[experimental] YbBi2IO4 (tetragonal P4/mmm, P4/mmm, 8 atoms per cell, 30 K, time-of-flight neutron powder diffraction): unit cell volume = 142 Å³
[experimental] Ca2Ti2O6 (pyrochlore, Fd-3m, Z = 8, ICDD reference): unit cell volume = 986 Å³
[experimental] UIr2Si2 (CaBe2Ge2 type, P4/nmm, Z = 2): unit cell volume = 164.2 Å³
[experimental] C5H5N3Cl2 (Iba2, 120 atoms per cell, 103 K, diffraction): unit cell volume = 1330 Å³
[experimental] VS (P63/mmc, Z = 2, diffraction): unit cell volume = 56.83 Å³
[experimental] BaBiO3 (R-3, hexagonal axes, 30 atoms per cell, diffraction): unit cell volume = 495.5 Å³
[experimental] MoSe2 (2H, P63/mmc, 6 atoms per cell, XRD): unit cell volume = 120.8 Å³
[experimental] C5H4NO2 (C2/c, Z = 8, 120 K, diffraction): unit cell volume = 911.3 Å³
[experimental] CeSiIr (P213, 12 atoms per cell, diffraction): unit cell volume = 249 Å³
[experimental] Er2Pt2O7 (Fd-3m, Z = 8, neutron powder diffraction): unit cell volume = 1044 Å³
[experimental] GdCo2Ni3 (alloy, P6/mmm, Z = 1): unit cell volume = 83.57 Å³
[experimental] Gd2Ru2O7 (pyrochlore, Fd-3m, 88 atoms per cell): unit cell volume = 1071 Å³
[experimental] C3H7O2N (P212121, 52 atoms per cell, 100 K, diffraction): unit cell volume = 420.9 Å³